When monoclinic Ag3F8 (P2_1/c) is calculated with PBEsol (remark: doubtful), the unit-cell parameter a is 4.965 Å. In experiments on Ag3F8 (P21/c), a = 5.047, b = 11.054 Å (synchrotron powder XRD, on the paper's own axes).
When alpha-MnMoO4 (C2/m) is calculated with SCAN, the unit-cell parameter a is 10.444 Å, the b-axis length is 9.443 Å, the cell length c is 7.124 Å and the crystallographic angle β is 106.80 °. In experiments on MnMoO4 (C2/m), a = 10.469, b = 9.516, c = 7.143 Å (single crystal, single-crystal X-ray diffraction, on the paper's own axes).
When W2C (P-31m) is calculated with r2SCAN, the unit-cell parameter a is 5.235 Å, the cell length c is 4.748 Å, the density is 16.78 g/cm³, the average nearest-neighbor distance ⟨dNN⟩ is 2.103 Å, the minimum distance from W to its nearest neighbors is 2.099 Å and the longest W bond length in the first coordination shell is 2.119 Å. As measured, it has a = 5.184, c = 4.721 Å (ε-Fe2N type, powder, quenched from 2370-2670 K, neutron diffraction). As measured, W2C (hexagonal close-packed, P63/mmc) has a density of 17.2 g/cm³ (given as specific gravity).
We ran PBEsol on a gold-on-copper substitution (AuCu) in tetragonal MgAgCu (P4/nmm) (1 in 8) (remark: doubtful: the k-mesh, or the interpolation on it, may be too coarse) and found that its unit-cell parameter a is 3.203 Å and its cell length c is 9.175 Å.
When triclinic C20H16Br2 (P-1) (at 3 GPa) is calculated with HSE06+D3, the unit-cell parameter a is 3.993 Å, the b-axis length is 7.210 Å, the cell length c is 12.15 Å, the density is 2.022 g/cm³, the average nearest-neighbor distance ⟨dNN⟩ is 1.176 Å and the minimum distance from H to its nearest neighbors is 1.079 Å.
When corundum-type Mg4Ta2O9 (P-3c1) (-2% biaxial strain in the (11-20) plane) is calculated with PBEsol, the unit-cell parameter a is 5.101 Å, the cell length c is 13.73 Å, the density is 6.362 g/cm³, the average nearest-neighbor distance ⟨dNN⟩ is 1.952 Å, the minimum distance from O to its nearest neighbors is 1.895 Å and the longest O bond length in the first coordination shell is 2.191 Å. Experiment gives unstrained Mg4Ta2O9 (Nb2Mn4O9 type, P-3c1) a = 5.17, c = 14.143 Å.
We ran BLYP on Na2Ti6O13 (C2/m) and found that its unit-cell parameter a is 15.411 Å, its b-axis length is 3.764 Å, its cell length c is 9.388 Å and its crystallographic angle β is 99.15 °.
We ran r2SCAN on rhombohedral Hf2In2C (R-3m) (+1.5% biaxial strain in the (0001) plane) and found that its unit-cell parameter a is 3.380 Å, its cell length c is 30.20 Å, its density is 9.981 g/cm³, its average nearest-neighbor distance ⟨dNN⟩ is 2.491 Å, its minimum distance from In to its nearest neighbors is 2.797 Å and its longest In bond length in the first coordination shell is 3.380 Å.
When orthorhombic Rb2LiBi (Cmcm) is calculated with HSE06, the unit-cell parameter a is 11.26 Å, the b-axis length is 8.926 Å, the cell length c is 6.628 Å, the density is 3.857 g/cm³, the average nearest-neighbor distance ⟨dNN⟩ is 3.272 Å and the mean interatomic distance between rubidium and its 15 nearest neighbouring atoms is 4.183 Å.
We ran rev-vdW-DF2 on triclinic H3CdSI3 (P1) and found that its unit-cell parameter a is 4.626 Å, its b-axis length is 7.003 Å, its cell length c is 7.185 Å, its density is 3.825 g/cm³ and its average nearest-neighbor distance ⟨dNN⟩ is 2.025 Å.
We ran r2SCAN on delafossite AgAlO2 (R-3m) and found that its unit-cell parameter a is 2.879 Å, its cell length c is 18.38 Å, its density is 6.298 g/cm³ and its average nearest-neighbor distance ⟨dNN⟩ is 1.965 Å. Experimentally, AgAlO2 (R-3m) has a = 2.89, c = 18.27 Å.
When rhombohedral TaNb3Fe8 (R3m) (no spin) is calculated with r2SCAN, the unit-cell parameter a is 4.729 Å, the cell length c is 23.15 Å, the density is 10.07 g/cm³ and the average nearest-neighbor distance ⟨dNN⟩ is 2.496 Å.
When monoclinic TiNiSi4 (C2/m) is calculated with r2SCAN, the unit-cell parameter a is 6.339 Å, the b-axis length is 3.657 Å, the cell length c is 7.851 Å, the density is 4.147 g/cm³, the average nearest-neighbor distance ⟨dNN⟩ is 2.353 Å and the mean interatomic distance between titanium and its 8 nearest neighbouring atoms is 2.633 Å.
When rhombohedral LaAuGa2 (R-3m) (+3% biaxial strain in the (0001) plane) is calculated with r2SCAN, the unit-cell parameter a is 4.486 Å, the cell length c is 15.74 Å, the density is 8.634 g/cm³, the average nearest-neighbor distance ⟨dNN⟩ is 2.823 Å, the minimum distance from Ga to its nearest neighbors is 2.703 Å and the longest Ga bond length in the first coordination shell is 3.395 Å.
We ran HSE06 on rhombohedral Mg2PbHg4Te7 (R3m) and found that its unit-cell parameter a is 4.641 Å, its cell length c is 82.06 Å, its density is 6.351 g/cm³ and its average nearest-neighbor distance ⟨dNN⟩ is 2.845 Å.
We ran r2SCAN on a gallium-on-tungsten substitution (GaW) in hexagonal WRh3 (P6_3/mmc) (25% Ga) and found that its unit-cell parameter a is 5.450 Å, its cell length c is 4.350 Å, its average nearest-neighbor distance at the 12-coordinate dopant site is 2.716 Å and its volume change per atom is -0.383 %.